First-principles data

Experimentally, Mn2Sb (P4/nmm) has an ordered moment of 3.9 μB (Cu2Sb type, for Mn, Mn2 site, antiparallel to Mn1). We ran DFT (r2SCAN) on tetragonal Mn₂Sb (space group No. 129) and found that its site-resolved spin magnetic moment of Mn is 4.25 μB.

When Mn3Sn (P63/mmc) is measured, the ordered moment is 3 μB (hexagonal, AB-stacked breathing kagome, for Mn, neutron diffraction). When Mn3Sn (space group P63/mmc) is calculated with vdW-DF2, the site-resolved spin magnetic moment of Mn is 2.66 μB.